First-principles data

Calculations on Co2 Sc1 Sn1 (Pm-3m, no. 221) with PBEsol+DMFT yield a coefficient of the T-linear term in the electronic heat capacity of 16.988 mJ/(mol K²).

With PBEsol+DMFT, we obtain for AgPdO2 (Pmmm) a coefficient of the T-linear term in the electronic heat capacity of 4.380 mJ/(mol K²).

With PBEsol+DMFT, we obtain for C4 Mo1 Ta3 (Pmmm, no. 47) a coefficient of the T-linear term in the electronic heat capacity of 8.176 mJ/(mol K²).

With PBEsol+DMFT, we obtain for NbPdAl (I4mm) a coefficient of the T-linear term in the electronic heat capacity of 2.565 mJ/(mol K²).

With PBEsol+DMFT, we obtain for Co4 Ir1 Ti1 (F-43m, no. 216) a coefficient of the T-linear term in the electronic heat capacity of 95.22 mJ/(mol K²).

With PBEsol+DMFT, we obtain for La1 N1 Rh1 Si1 (P4/nmm, no. 129) a coefficient of the T-linear term in the electronic heat capacity of 2.964 mJ/(mol K²).

With PBEsol+DMFT, we obtain for kagome FeGe a coefficient of the T-linear term in the electronic heat capacity of 49.10 mJ/(mol K²). Experimentally, FeGe (P213) has a Sommerfeld coefficient of 10.6 mJ/(mol K²) (at low temperatures, from the heat capacity, on single crystals).

With PBEsol+DMFT, we obtain for Pb1 Pd7 (Fm-3m, no. 225) (in the unit cell of Ag7Pb) a coefficient of the T-linear term in the electronic heat capacity of 21.864 mJ/(mol K²).

With PBEsol+DMFT, we obtain for Nb1 Ni1 Si1 (Pnma, no. 62) a coefficient of the T-linear term in the electronic heat capacity of 5.256 mJ/(mol K²).

Calculations on cubic BaNbO3 ((111)-plane biaxial strain: -0.5%) with PBEsol+DMFT yield a coefficient of the T-linear term in the electronic heat capacity of 4.425 mJ/(mol K²).

With PBEsol+DMFT, we obtain for B1 C1 Fe2 (P-6m2, no. 187) (in the unit cell of Ru2BC) a coefficient of the T-linear term in the electronic heat capacity of 20.648 mJ/(mol K²).

Calculations on CaMgTi4O8 (Amm2) with PBEsol+DMFT yield a coefficient of the T-linear term in the electronic heat capacity of 25.23 mJ/(mol K²).

Calculations on HfTiFe4 (P-3m1) with PBEsol+DMFT yield a coefficient of the T-linear term in the electronic heat capacity of 62.52 mJ/(mol K²).

With PBEsol+DMFT, we obtain for Li2 Pd1 Y3 (P4/mmm, no. 123) a coefficient of the T-linear term in the electronic heat capacity of 13.464 mJ/(mol K²).

Calculations on VW3 (P4/mmm) with PBEsol+DMFT yield a coefficient of the T-linear term in the electronic heat capacity of 3.764 mJ/(mol K²).

With PBEsol+DMFT, we obtain for Hf2 Mo1 N3 (Immm, no. 71) a coefficient of the T-linear term in the electronic heat capacity of 5.568 mJ/(mol K²).

With PBEsol+DMFT, we obtain for B2 NiAl a coefficient of the T-linear term in the electronic heat capacity of 1.990 mJ/(mol K²).

Calculations on Co3 Pt3 Ti2 (R-3m, no. 166) with PBEsol+DMFT yield a coefficient of the T-linear term in the electronic heat capacity of 27.056 mJ/(mol K²).

Calculations on In1 Ti1 Zr1 (I4mm, no. 107) (in the unit cell of ScZrIn) with PBEsol+DMFT yield a coefficient of the T-linear term in the electronic heat capacity of 6.414 mJ/(mol K²).

With PBEsol+DMFT, we obtain for Mo1 Ta4 Zr1 (Amm2, no. 38) a coefficient of the T-linear term in the electronic heat capacity of 20.448 mJ/(mol K²).

Calculations on Ba1 Ca1 O10 Ru3 (Cm, no. 8) with PBEsol+DMFT yield a coefficient of the T-linear term in the electronic heat capacity of 59.20 mJ/(mol K²).

With PBEsol+DMFT, we obtain for the (10-11) surface of Rh2AgSn4 (R-3m) (7.3 Å film) a coefficient of the T-linear term in the electronic heat capacity of 8.442 mJ/(mol K²).

Calculations on Y2CoGe3 (Cm) with PBEsol+DMFT yield a coefficient of the T-linear term in the electronic heat capacity of 8.496 mJ/(mol K²).

With PBEsol+DMFT, we obtain for Hf2 Nb3 Pt1 (R-3m, no. 166) a coefficient of the T-linear term in the electronic heat capacity of 10.734 mJ/(mol K²).